DFT results

monoclinic SrGe4O9 (space group C2, monoclinic), lattice fixed to that of CaGe4O9 by BLYP+D3(BJ) → calculated bandgap 2.83 eV
Ca8LaPt6 (space group R-3) by r2SCAN meta-GGA → calculated bandgap 0.00 eV
rhombohedral SrAl2TiO6 (space group R-3, rhombohedral) by TPSS → calculated bandgap 3.44 eV
monoclinic ordered In0.5Ga0.5S0.75Se0.25 (space group Cm, monoclinic) by HSE06 hybrid DFT → calculated bandgap 1.85 eV
orthorhombic Ge2AlTaO6 (space group Pmm2, orthorhombic) by HSE06 hybrid DFT → calculated bandgap 2.92 eV
FrNiO2 (space group C2/m) by r2SCAN+U → calculated bandgap 1.96 eV
trigonal AcMgOsO6 (space group P312, trigonal) by HSE06 hybrid DFT → calculated bandgap 1.19 eV
PdSnSe4 (space group C2/m) by r2SCAN meta-GGA → calculated bandgap 0.18 eV
Cs2SrCdI6 (space group P21/c) by HSE06 hybrid DFT → calculated bandgap 3.53 eV
orthorhombic C4H8Cl4O2Te (space group Cmcm, orthorhombic) by HSE06 hybrid DFT → calculated bandgap 3.65 eV
Zn2OS (space group I-42d), (110) surface, 7.0 Å film by HSE06 hybrid DFT → calculated bandgap 2.99 eV [expt.: ZnO0.5S0.5 (alloy): band gap 2.6 eV (films by pulsed laser deposition and ALD)]
rhombohedral ZnSnO3 (zinc metastannate) (space group R-3, rhombohedral), lattice fixed to that of ZnTiO3 by DFT (PBEsol) → calculated bandgap 1.94 eV [expt.: unstrained ZnSnO3 (R-3): band gap 3.7 eV (powder, optical absorption)]
Yb2(SeO4)3 (space group P21/c) by HSE06 hybrid DFT → calculated bandgap 4.95 eV
orthorhombic LuHfMnNi2 (space group Pmmm, orthorhombic), 1/1 superlattice by PBEsol+DMFT → calculated bandgap 0.00 eV
ZrZnGa6 (space group Cmmm) by r2SCAN meta-GGA → calculated bandgap 0.00 eV
güggenite (MgCu2O3) by HSE06 hybrid DFT → calculated bandgap 0.00 eV [expt.: band gap 1.0 eV]
double perovskite Ba2CaTeO6 by DD-r2SCANH with spin-orbit coupling → calculated bandgap 6.64 eV
monoclinic Ta12WO33 (space group C2, monoclinic) by r2SCAN meta-GGA → calculated bandgap 2.81 eV
hexagonal CaPdPt3B (space group P6/mmm, hexagonal) by r2SCAN meta-GGA → calculated bandgap 0.00 eV
triclinic TlHgF6 (space group P-1, triclinic) by HSE06 hybrid DFT → calculated bandgap 1.96 eV
tetragonal Zr4WC4 (space group I4/m, tetragonal) by WC → calculated bandgap 0.00 eV
hexagonal C9H9BN6O3 (space group P63/m, hexagonal) by HSE06 hybrid DFT → calculated bandgap 4.49 eV
tetragonal Cu2Zn2O3 (space group I41/amd, tetragonal) by r2SCAN meta-GGA → calculated bandgap 1.05 eV
trigonal MgCePd2P2 (space group P-3m1, trigonal) by r2SCAN meta-GGA (remark: doubtful: the gap is so narrow that the bands may be crossed or inverted) → calculated bandgap 0.10 eV